Calculated properties

crystal, space group, observed, theory, result
MnSn2F6, C2/c, -, r2SCAN + SOC, MAE per unit volume 0.031 MJ/m³; magnetocrystalline anisotropy (MCA) 0.030 meV per magnetic atom; spin-only magnetisation 0.37 T
tetragonal radium manganese antimonide RaMn2Sb2, I4/mmm, -, r2SCAN + SOC, MAE per unit volume 0.48 MJ/m³; magnetocrystalline anisotropy (MCA) 0.21 meV per magnetic atom
rhombohedral chromium ruthenium fluoride CrRuF6, R-3, -, r2SCAN + SOC, MAE per unit volume -2.31 MJ/m³; magnetocrystalline anisotropy (MCA) -0.69 meV per magnetic atom; spin-only magnetisation 0.24 T
Y2CrZnC, P4/mmm, -, r2SCAN + SOC, MAE per unit volume -0.28 MJ/m³; magnetocrystalline anisotropy (MCA) -0.17 meV per magnetic atom; spin-only magnetisation 0.29 T
trigonal potassium scandium vanadium chloride KScVCl6, P-31c, -, r2SCAN + SOC, MAE per unit volume 0.0028 MJ/m³; magnetocrystalline anisotropy (MCA) 0.0043 meV per magnetic atom; spin-only magnetisation 0.14 T
tetragonal intermetallic Y2MnGa8, P4/mmm, -, r2SCAN + SOC, MAE per unit volume 0.082 MJ/m³; magnetocrystalline anisotropy (MCA) 0.10 meV per magnetic atom
BaMn2F6, P-31m, -, r2SCAN + SOC, MAE per unit volume -0.15 MJ/m³; magnetocrystalline anisotropy (MCA) -0.068 meV per magnetic atom; spin-only magnetisation 0.77 T
NiAs-type CrTe, -, "magnetic anisotropy constant = -0.15 MJ/m³ (hexagonal, 283 K, K1), saturation magnetisation = 0.31 T (hexagonal pyrrhotite structure, 298 K)", r2SCAN + SOC, MAE per unit volume 1.74 MJ/m³; magnetocrystalline anisotropy (MCA) 0.52 meV per magnetic atom; anisotropy field Ba 4.5 T; magnetic hardness parameter √(K/(μ₀M_s²)) 1.51; BH_max limit 192 kJ/m³; spin-only magnetisation 0.98 T
triclinic C10H10MnN8O6, P-1, -, r2SCAN + SOC, MAE per unit volume 0.0083 MJ/m³; magnetocrystalline anisotropy (MCA) 0.018 meV per magnetic atom; spin-only magnetisation 0.17 T
tetragonal intermetallic NiRh2Pd, P4/mmm, -, r2SCAN + SOC, MAE per unit volume 2.30 MJ/m³; magnetocrystalline anisotropy (MCA) 0.26 meV per magnetic atom; anisotropy field Ba 7.8 T; magnetic hardness parameter √(K/(μ₀M_s²)) 2.29; BH_max limit 110 kJ/m³; spin-only magnetisation 0.74 T
monoclinic intermetallic Fe4CoNi, C2/m, -, r2SCAN + SOC, MAE per unit volume 0.31 MJ/m³; magnetocrystalline anisotropy (MCA) 0.022 meV per magnetic atom; anisotropy field Ba 0.32 T; magnetic hardness parameter √(K/(μ₀M_s²)) 0.26; BH_max limit 529 kJ/m³; spin-only magnetisation 2.38 T
orthorhombic titanium nickel boride TiNiB3, Cmcm, -, r2SCAN + SOC, MAE per unit volume 0.16 MJ/m³; magnetocrystalline anisotropy (MCA) 0.042 meV per magnetic atom; spin-only magnetisation 0.09 T
tetragonal aluminum chromium tantalum oxide AlCrTaO6, P4_2nm, -, r2SCAN + SOC, MAE per unit volume 0.078 MJ/m³; magnetocrystalline anisotropy (MCA) 0.044 meV per magnetic atom; spin-only magnetisation 0.26 T
tetragonal intermetallic FeCoRhPt, I-4m2, -, r2SCAN + SOC, MAE per unit volume 4.18 MJ/m³; magnetocrystalline anisotropy (MCA) 0.70 meV per magnetic atom; anisotropy field Ba 7.3 T; magnetic hardness parameter √(K/(μ₀M_s²)) 1.59; BH_max limit 415 kJ/m³; spin-only magnetisation 1.44 T
serrabrancaite (MnPO4·H2O), -, -, r2SCAN + SOC, MAE per unit volume 0.59 MJ/m³; magnetocrystalline anisotropy (MCA) 0.33 meV per magnetic atom
orthorhombic iron germanide Fe13Ge3, Amm2, -, r2SCAN + SOC, MAE per unit volume 0.21 MJ/m³; magnetocrystalline anisotropy (MCA) 0.020 meV per magnetic atom; anisotropy field Ba 0.27 T; magnetic hardness parameter √(K/(μ₀M_s²)) 0.26; BH_max limit 371 kJ/m³; spin-only magnetisation 2.01 T
YMnSi, Pnma, -, r2SCAN + SOC, MAE per unit volume 0.057 MJ/m³; magnetocrystalline anisotropy (MCA) 0.020 meV per magnetic atom
monoclinic lithium ruthenium iridium oxide Li4RuIrO6, C2, -, r2SCAN + SOC, MAE per unit volume 0.40 MJ/m³; magnetocrystalline anisotropy (MCA) 0.27 meV per magnetic atom
Fe2Ni2Cu, C2/m, -, r2SCAN + SOC, MAE per unit volume 1.04 MJ/m³; magnetocrystalline anisotropy (MCA) 0.092 meV per magnetic atom; anisotropy field Ba 1.8 T; magnetic hardness parameter √(K/(μ₀M_s²)) 0.78; BH_max limit 432 kJ/m³; spin-only magnetisation 1.47 T
hexagonal intermetallic Zr2MnFe3, P6_3/mmc, -, r2SCAN + SOC, MAE per unit volume 0.97 MJ/m³; magnetocrystalline anisotropy (MCA) 0.14 meV per magnetic atom; anisotropy field Ba 2.6 T; magnetic hardness parameter √(K/(μ₀M_s²)) 1.18; BH_max limit 173 kJ/m³; spin-only magnetisation 0.93 T
tetragonal intermetallic Fe2NiPt3, P4/mmm, -, r2SCAN + SOC, MAE per unit volume 4.80 MJ/m³; magnetocrystalline anisotropy (MCA) 0.82 meV per magnetic atom; anisotropy field Ba 9.9 T; magnetic hardness parameter √(K/(μ₀M_s²)) 2.02; BH_max limit 293 kJ/m³; spin-only magnetisation 1.21 T
Cr2As, P4/nmm, -, r2SCAN + SOC, MAE per unit volume 0.40 MJ/m³; magnetocrystalline anisotropy (MCA) 0.059 meV per magnetic atom
rhombohedral intermetallic CrMnFe6, R-3m, -, r2SCAN + SOC, MAE per unit volume -0.33 MJ/m³; magnetocrystalline anisotropy (MCA) -0.025 meV per magnetic atom; spin-only magnetisation 1.95 T
monoclinic barium strontium vanadium fluoride BaSr2VF8, P2/m, -, r2SCAN + SOC, MAE per unit volume 0.054 MJ/m³; magnetocrystalline anisotropy (MCA) 0.064 meV per magnetic atom
orthorhombic intermetallic ScTi2Pd3, Cmmm, -, r2SCAN + SOC, MAE per unit volume 0.024 MJ/m³; magnetocrystalline anisotropy (MCA) 0.0098 meV per magnetic atom
CrIr5P, P4/mmm, -, r2SCAN + SOC, MAE per unit volume 4.86 MJ/m³; magnetocrystalline anisotropy (MCA) 3.0 meV per magnetic atom; spin-only magnetisation 0.15 T
tetragonal zinc manganese tungsten nitride Zn2MnWN4, I-42m, -, r2SCAN + SOC, MAE per unit volume 0.54 MJ/m³; magnetocrystalline anisotropy (MCA) 0.33 meV per magnetic atom
C12H18Mn3N4O18, P-1, -, r2SCAN + SOC, MAE per unit volume 0.0057 MJ/m³; magnetocrystalline anisotropy (MCA) 0.0060 meV per magnetic atom; spin-only magnetisation 0.12 T
monoclinic intermetallic Ni2Pt, C2/m, -, r2SCAN + SOC, MAE per unit volume 4.14 MJ/m³; magnetocrystalline anisotropy (MCA) 0.48 meV per magnetic atom; anisotropy field Ba 16 T; magnetic hardness parameter √(K/(μ₀M_s²)) 3.60; BH_max limit 80 kJ/m³; spin-only magnetisation 0.63 T
hexagonal manganese niobium sulfide MnNb4S8, P6_3/mmc, "net moment = 0.323 μB/atom (at 2 K, by magnetometry, on a single crystal)", r2SCAN + SOC, MAE per unit volume -0.016 MJ/m³; magnetocrystalline anisotropy (MCA) -0.024 meV per magnetic atom; spin-only magnetisation 0.18 T
TlCr(SO4)2, C2/m, -, r2SCAN + SOC, MAE per unit volume 0.018 MJ/m³; magnetocrystalline anisotropy (MCA) 0.020 meV per magnetic atom
tetragonal Fr2(HF2)F2, P4/mmm, -, r2SCAN + SOC, MAE per unit volume 0.014 MJ/m³; magnetocrystalline anisotropy (MCA) 0.0068 meV per magnetic atom